Calculated properties

Calculations on BaTi2O5 (Cmce) with r2SCAN, harmonic, at constant volume yield a harmonic phonon specific heat Cph at 298 K using the r2SCAN functional of 154.4 J/(mol K).

Calculations on PtGe3O8 (P-421m) with r2SCAN, harmonic, at constant volume yield a harmonic phonon specific heat Cph at 298 K using the r2SCAN functional of 204 J/(mol K).

Calculations on monoclinic Si3As4 (C2/m, No. 12) with r2SCAN, harmonic, at constant volume yield a harmonic phonon specific heat Cph at 298 K using the r2SCAN functional of 151.9 J/(mol K).

Calculations on tetragonal barium peroxide (BaO2) with r2SCAN, harmonic, at constant volume yield a harmonic phonon specific heat Cph at 298 K using the r2SCAN functional of 64.5 J/(mol K). Experiment gives it a heat capacity of 67.3 J/(mol K) (298.15 K).

With r2SCAN+rVV10, harmonic, at constant volume, we obtain for Cs2Cu3Au3S4 (P-3m1) a harmonic phonon specific heat Cph at 298 K using the r2SCAN functional of 278 J/(mol K).

Calculations on La3PtSn (Pnma) with r2SCAN+rVV10, harmonic, at constant volume yield a harmonic phonon specific heat Cph at 298 K using the r2SCAN functional of 122.5 J/(mol K).

With r2SCAN+rVV10, harmonic, at constant volume, we obtain for monoclinic AgSbTe (C2/m, No. 12) a harmonic phonon specific heat Cph at 298 K using the r2SCAN functional of 73.2 J/(mol K).

Calculations on triclinic ScWN2 (P-1, No. 2) with r2SCAN+rVV10, harmonic, at constant volume yield a harmonic phonon specific heat Cph at 298 K using the r2SCAN functional of 72.8 J/(mol K).

With r2SCAN, harmonic, at constant volume, we obtain for tetragonal PrNi4As2 (P42/mnm, No. 136) a harmonic phonon specific heat Cph at 298 K using the r2SCAN functional of 165.2 J/(mol K).

Calculations on tetragonal Ba3In2O6 (I4/mmm, No. 139) (element: O) with r2SCAN, harmonic, at constant volume yield a harmonic phonon specific heat Cph at 298 K using the r2SCAN functional of 240 J/(mol K).

With r2SCAN+rVV10, harmonic, at constant volume, we obtain for monoclinic ZnSnSbAs (Cc, No. 9) a harmonic phonon specific heat Cph at 298 K using the r2SCAN functional of 95.2 J/(mol K).

With r2SCAN, harmonic, at constant volume, we obtain for cubic Ba3Bi4O12 (Im-3m, No. 229) a harmonic phonon specific heat Cph at 298 K using the r2SCAN functional of 414 J/(mol K).

With r2SCAN, harmonic, at constant volume, we obtain for monoclinic lead titanate (PbTiO3) (P2/c, No. 13) a harmonic phonon specific heat Cph at 298 K using the r2SCAN functional of 99.0 J/(mol K). Experimentally, PbTiO3 (P4mm) has a heat capacity of 104.4 J/(mol K) (298 K).

With r2SCAN+rVV10, harmonic, at constant volume, we obtain for rhombohedral germanium diiodide (GeI2) (R-3m, No. 166) a harmonic phonon specific heat Cph at 298 K using the r2SCAN functional of 73.8 J/(mol K).

With r2SCAN, harmonic, at constant volume, we obtain for orthorhombic Zr3CuC (Cmcm, No. 63) a harmonic phonon specific heat Cph at 298 K using the r2SCAN functional of 110.0 J/(mol K).

With r2SCAN, harmonic, at constant volume, we obtain for La2ZnNiO6 (R-3) a harmonic phonon specific heat Cph at 298 K using the r2SCAN functional of 200 J/(mol K).

Calculations on monoclinic MgZn2Te3 (Cc, No. 9) with r2SCAN+rVV10, harmonic, at constant volume yield a harmonic phonon specific heat Cph at 298 K using the r2SCAN functional of 142.8 J/(mol K).

Calculations on half-Heusler MgPtSb (F-43m, No. 216) with r2SCAN, harmonic, at constant volume yield a harmonic phonon specific heat Cph at 298 K using the r2SCAN functional of 71.1 J/(mol K).

Calculations on cubic Co3NiSi8 (Pm-3m, No. 221) with r2SCAN, harmonic, at constant volume yield a harmonic phonon specific heat Cph at 298 K using the r2SCAN functional of 251 J/(mol K).

With r2SCAN, harmonic, at constant volume, we obtain for monoclinic ordered Ba0.4Sr0.4Ca0.2TiO3 (Pm, No. 6) a harmonic phonon specific heat Cph at 298 K using the r2SCAN functional of 99.5 J/(mol K).

Calculations on hexagonal La2O3 (P-3m1) with r2SCAN, harmonic, at constant volume yield a harmonic phonon specific heat Cph at 298 K using the r2SCAN functional of 107.5 J/(mol K). In the lab, it shows a heat capacity of 108.8 J/(mol K) (298.15 K, evaluated compilation).

With r2SCAN, harmonic, at constant volume, we obtain for trigonal Sc2CoCuSn2 (P3m1, No. 156) a harmonic phonon specific heat Cph at 298 K using the r2SCAN functional of 141.6 J/(mol K).

Calculations on monoclinic SrGaTaO5 (C2/c, No. 15) with r2SCAN, harmonic, at constant volume yield a harmonic phonon specific heat Cph at 298 K using the r2SCAN functional of 153.6 J/(mol K).

With r2SCAN, harmonic, at constant volume, we obtain for monoclinic ordered In0.5Ga0.5AlO3 (C2/c, No. 15) a harmonic phonon specific heat Cph at 298 K using the r2SCAN functional of 87.0 J/(mol K).